DFT results

| Formula | Symmetry | System | Theory | Remark | Result | experimental value |
|---|---|---|---|---|---|---|
| zinc blende BP | F-43m, cubic | - | HSE06 | - | calculated energy band gap 2.0 eV | band gap = 2.0 eV (adamantine, 300 K) |
| FeCuI2Cl2 | C2, monoclinic | - | r2SCAN+U+rVV10 shifted to the HSE06 gap | - | refractive index extrapolated to infinite wavelength 2.27; electronic part of the relative permittivity (εel) 5.18; refractive index at a wavelength of 589 nm 3.11; Δn (long-wavelength limit) 0.156; double refraction for 589 nm light 0.711; direct optical absorption onset E_onset at 1 μm⁻¹ 1.90 eV | - |
| MgBa2Se3 | Pnma, orthorhombic | at 300 K | r2SCAN+rVV10 | - | frequency below which phonons contribute 50% of κL in 100 nm grains 48 cm⁻¹; frequency below which phonons contribute 90% of κL in 100 nm grains 104 cm⁻¹ | - |
| Bi2Pb2Te4S | P-3m1, trigonal | - | r2SCAN+rVV10 | - | electron density-of-states effective mass 0.20 m_e; effective conduction band density of states (300 K) 2.3e+18 cm⁻³; spacing of the two lowest CBs 0.37 eV; effective mass of a hole (m*h) 0.38 m_e; m*_DOS,h 0.35 m_e; effective density of states at the valence band edge at 300 K 5.1e+18 cm⁻³ | - |
| P63/mmc Zr(10-10) on Pnma Ca2GeO4(100) | - | - | r2SCAN+rVV10 | - | d_min (film–substrate) 2.22 Å; interface dipole potential step ΔV 3.04 eV | - |
| NiMoZr2 | P4/mmm, tetragonal | - | r2SCAN | - | bare intraband plasma frequency ħω_p 4.52 eV; smallest principal Drude plasma energy ħω_p 4.36 eV; ħω of the lowest plasmon 11.75 eV; plasmonic quality factor −ε1/ε2 at 633 nm 0.10; solar absorptance of an opaque sample 38 %; visible light transmission (VLT) through a 10 nm film 21 % | - |
| CeLiI3 | P21/m, monoclinic | - | r2SCAN+U | - | enthalpy of formation -1.5 eV/atom | - |
| anti-NiAs-type RhB | - | - | r2SCAN | - | phonon cutoff frequency 669 cm⁻¹; phonon band center 331 cm⁻¹; ΘD from the first moment of the phonon DOS 634 K; largest phonon band gap 0 cm⁻¹; zero-point energy 61.5 meV atom⁻¹; gravimetric heat capacity at constant volume (298 K) 0.348 J/(g K) | - |
| amorphous 73.4ZrO2–26.6La2O3 (mol%) | - | - | r2SCAN+rVV10 | a learned potential made the glass; this method failed its lab check; its conductivities tend to be low | Allen-Feldman thermal conductivity at 100 K 0.432 W/mK; Allen-Feldman thermal conductivity at 150 K 0.592 W/mK; Allen-Feldman thermal conductivity at 200 K 0.703 W/mK; Allen-Feldman thermal conductivity at 250 K 0.777 W/mK; Allen-Feldman thermal conductivity at 400 K 0.888 W/mK; Allen-Feldman thermal conductivity at 500 K 0.921 W/mK | - |
| Cu2SiO3 | Amm2, orthorhombic | - | r2SCAN | - | net spin moment 0.0 μ_B/atom | - |
| Al3Ir2 | I4/mmm, tetragonal | - | r2SCAN | - | density ρ 11.12 g/cc; E_compound − E_competing phases 106 meV atom⁻¹; cohesive energy Ec 5.84 eV/atom; density of states at the Fermi level 0.36 per eV per atom | - |
| PdRu2Y4 | R-3m, rhombohedral | - | r2SCAN | - | worst-axis ρ0λ 27.1 ×10⁻¹⁶ Ω m² | - |
| AgNaRbAs | P21/m, monoclinic | - | HSE06 | - | calculated lowest direct bandgap 1.75 eV; calculated SOC-corrected band gap 1.32 eV | - |
| Ni2Ge | Pnma, orthorhombic | - | r2SCAN | without LO-TO splitting | highest-frequency Γ mode without LO–TO splitting 294 cm⁻¹ | - |
| ε-TaN | P-62m, hexagonal | - | r2SCAN | - | average volume per atom 11 Å3/atom | volume = 11.34 Å³/atom (diffraction) |
| ordered Ba0.5Ca0.5AgAs0.5P0.5 | C2/m, monoclinic | - | M05-2X | - | calculated direct band gap 2.583 eV | - |